{"formula": "SrPr4Sn15", "sg": "P4/mmm", "xc": "r²SCAN", "ΔHf [eV atom⁻¹]": -0.47}
{"formula": "Cs2YbBr2F2", "sg": "I4/mmm", "xc": "r2SCAN+rVV10", "energy above the convex hull [meV/atom]": 117, "cohesive energy Ec [eV atom⁻¹]": 4.03, "density ρ [g/cc]": 5.35, "spin-orbit-corrected formation energy per atom [eV atom⁻¹]": -2.786}
{"formula": "Sr2Pd3", "sg": "P63/mmc", "xc": "r²SCAN", "volume [Å3/atom]": 23.5}
{"formula": "CaTa2O6", "sg": "C2/m", "case": "at 600 K", "xc": "r²SCAN", "phonon frequency below which 50% of the heat is carried for a grain size of 100 nm [1/cm]": 80, "phonon frequency below which 90% of the heat is carried for a grain size of 100 nm [1/cm]": 432}
{"formula": "CdNiSnO4", "sg": "Imma", "xc": "r2SCAN+U", "effective mass of electrons [m_0]": 0.26}
{"formula": "cubic InAs(110) with a tetragonal AlInAs2(112) [zincblende (110)] overlayer, fit 2", "xc": "r2SCAN+rVV10 with HSE06 band edges", "remark": "not checked against measurements", "valence band discontinuity ΔEv (positive if higher in the film) [eV]": -0.25, "conduction band discontinuity ΔEc (positive if higher in the film) [eV]": 0.86}
{"formula": "MnU2N3", "sg": "Immm", "case": "(011) surface plane, terminated by half a plane of Mn over N", "xc": "r²SCAN", "work function Φ [eV]": 3.51}
{"formula": "Sm2Zn6Ge3", "sg": "P-62m", "case": "(0001) surface plane, terminated by Sm2Zn3 over Zn3Ge3", "xc": "r²SCAN", "work function Φ [eV]": 3.70}
{"formula": "Mg3Te2Se", "sg": "Immm", "xc": "HSE", "ΔHf [eV atom⁻¹]": -1.09}
{"formula": "MgCdSe2", "sg": "I-42d", "xc": "r2SCAN and r2SCAN+rVV10", "remark": "signs depend on the cell's orientation", "ionic contribution to the Pockels coefficient r63 [pm/V]": -0.62, "ionic contribution to the Pockels coefficient r41 [pm/V]": -0.30}
{"formula": "Sc8As3PTe4", "sg": "R-3m", "xc": "r²SCAN", "R(450 nm) [%]": 32, "R(550 nm) [%]": 33, "R(633 nm) [%]": 33, "R(650 nm) [%]": 33}
{"formula": "Ba4AgAu3", "sg": "Pm", "xc": "r²SCAN", "plasma frequency [eV]": 2.65, "√⟨v_F²⟩ [×10⁵ m/s]": 3.79, "figure of merit ρ0λ [×10⁻¹⁶ Ω m²]": 28.6, "ωp,min [eV]": 2.38, "largest intraband plasma frequency [eV]": 2.97, "ρλ product along the best axis [×10⁻¹⁶ Ω m²]": 23.8}
{"formula": "CsTlRuO4", "sg": "I-4", "xc": "r2SCAN+rVV10", "energy offset ΔE to the next same-spin valence band [eV]": 0.12}
{"formula": "CaScHfIr2", "sg": "I-4m2", "xc": "r²SCAN", "absorptive part of the interband relative permittivity at 0.5 eV": 37, "absorptive part of the interband relative permittivity at 0.75 eV": 28, "absorptive part of the interband relative permittivity at 1 eV": 16, "absorptive part of the interband relative permittivity at 1.25 eV": 15, "absorptive part of the interband relative permittivity at 1.5 eV": 16, "absorptive part of the interband relative permittivity at 2 eV": 18}
{"formula": "SrMg3Pd2", "sg": "P6/mmm", "xc": "r²SCAN", "K/μ": 2.38, "compressional wave velocity [km s⁻¹]": 4.37, "transverse wave speed cT [km s⁻¹]": 2.27, "Debye sound velocity vD [km s⁻¹]": 2.54, "Debye temperature (ΘD) [K]": 270, "κL,min [W/mK]": 0.63}
{"formula": "WMoTe3Se", "sg": "P-6m2", "xc": "r2SCAN and r2SCAN+rVV10", "static k value": 15.3}
{"formula": "Cs2SrMgI6", "sg": "Fm-3m", "xc": "r2SCAN+rVV10 shifted to the HSE06 gap", "photon energy at which the direct absorption coefficient reaches 10 μm⁻¹ [eV]": 5.10, "linear absorption coefficient (direct transitions, 589 nm) [per μm]": 0.00, "ideal solar cell efficiency for a 0.5 μm thick absorber with direct absorption only [%]": 0.0}
{"formula": "interface of SrZrxHf1−xO3 (x = 0.25) with PbZrO3 on a (001) SrZr0.25Hf0.75O3 substrate", "xc": "a dielectric-dependent hybrid with spin–orbit coupling", "valence band discontinuity ΔEv (positive if higher in the first layer) [eV]": -1.346, "calculated bandgap of the first layer [eV]": 6.275, "calculated bandgap of the second layer [eV]": 3.538}
{"formula": "stannite-type Cu2ZnSiSe4", "case": "evaluated at temperature T = 600 K", "xc": "r²SCAN", "phonon frequency below which 50% of the heat is carried for a grain size of 100 nm [1/cm]": 41, "phonon frequency below which 90% of the heat is carried for a grain size of 100 nm [1/cm]": 91}
{"formula": "Pt2TeSe3", "sg": "C2/m", "xc": "r2SCAN with spin–orbit coupling", "remark": "The undoped crystal's own electrons and holes change the coefficient by 10 μV/K or more up to 10²⁰ per cm³ at 300 K, up to 10²⁰ at 600 K and up to 10²¹ at 900 K, and the second set's often at heavier doping and lower temperature too. Those values, of which some even have their sign reversed, hang on the gap, and on giving electrons and holes the same relaxation time. r2SCAN usually makes a gap too narrow. HSE06 gives these bands a gap of 0.30 eV", "undoped Seebeck coefficient along the third-best conducting direction at 300 K [μV K⁻¹]": 107, "undoped Seebeck coefficient along the third-best conducting direction at 600 K [μV K⁻¹]": -26, "undoped Seebeck coefficient along the third-best conducting direction at 900 K [μV K⁻¹]": -79}
{"formula": "C15 EuRh2", "case": "(100) surface plane, terminated by half a plane of Rh over Eu", "xc": "r²SCAN", "displacement of surface rhodium atoms away from the middle of the slab [angstrom]": -0.24}
{"formula": "CrMn2Ni", "sg": "Fm-3m", "xc": "r²SCAN", "remark": "doubtful: the cell is unstable against strain in DFT", "C11 [GPa]": -102.3, "C12 [GPa]": -180.1, "C44 [GPa]": 100.8, "polycrystalline shear modulus in the Voigt-Reuss-Hill approximation [GPa]": 55.78, "VRH-averaged elastic modulus E [GPa]": 147.2, "νH": 0.320}
{"formula": "CuTaO3", "sg": "C2/m", "xc": "r²SCAN", "lattice vibrational free energy at 50 K [meV/atom]": 63, "lattice vibrational free energy at 100 K [meV/atom]": 61, "lattice vibrational free energy at 200 K [meV/atom]": 48, "lattice vibrational free energy at 298 K [meV/atom]": 28, "lattice vibrational free energy at 600 K [meV/atom]": -71, "lattice vibrational free energy at 1000 K [meV/atom]": -257}
{"formula": "ZrTiCu", "sg": "P4/mmm", "xc": "r²SCAN", "C11 [GPa]": 192, "C12 [GPa]": 70.1, "C13 [GPa]": 103, "C33 [GPa]": 161, "C44 [GPa]": 72.1, "C66 [GPa]": 44.5}
{"formula": "VRuFePt", "sg": "Pmmm", "xc": "GGA-PBEsol", "remark": "doubtful", "magnetization M [Bohr magnetons per atom]": 0.34}
{"formula": "Cd3GeCl8", "sg": "R-3m", "xc": "r2SCAN+rVV10", "effective mass of electrons [m_0]": 0.45}
{"formula": "double perovskite Sr2LuIrO6", "xc": "r²SCAN", "plasma frequency [eV]": 1.73, "√⟨v_F²⟩ [×10⁵ m/s]": 2.12, "figure of merit ρ0λ [×10⁻¹⁶ Ω m²]": 38.7, "ωp,min [eV]": 1.64, "largest intraband plasma frequency [eV]": 1.82, "ρλ product along the best axis [×10⁻¹⁶ Ω m²]": 35.1}
{"formula": "SrMg2Ag2In", "sg": "P-3m1", "xc": "r²SCAN", "remark": "metallic, and in good metals electrons carry most of the heat", "K/μ": 2.06, "compressional wave velocity [km s⁻¹]": 3.57, "transverse wave speed cT [km s⁻¹]": 1.93, "Debye sound velocity vD [km s⁻¹]": 2.16, "Debye temperature (ΘD) [K]": 222, "κL,min [W/mK]": 0.49}
{"formula": "LiTl2CuCl4", "sg": "Fddd", "xc": "r2SCAN+rVV10", "energy above the convex hull [meV/atom]": 50, "cohesive energy Ec [eV atom⁻¹]": 3.22, "density ρ [g/cc]": 5.28, "spin-orbit-corrected formation energy per atom [eV atom⁻¹]": -1.206}
{"formula": "LaNi2P2", "sg": "I4/mmm", "case": "+2% biaxial strain in the (001) plane, other dimensions held", "xc": "r²SCAN", "room-temperature resistivity [μΩ-cm]": 52.5, "expt.": "unstrained LaNi2P2 (I4/mmm): resistivity = 152 μΩ cm (polycrystal, 300 K, four-probe ac)"}
{"formula": "La2MgS3", "sg": "P-3m1", "xc": "r²SCAN", "Bader volume averaged over La sites [Å3]": 22.4, "Bader volume averaged over Mg sites [Å3]": 6.1, "Bader volume averaged over S sites [Å3]": 29.1}
{"formula": "LaCuO2", "sg": "P63/mmc", "xc": "DFT-LDA", "calculated VBM–CBM gap [eV]": 2.51}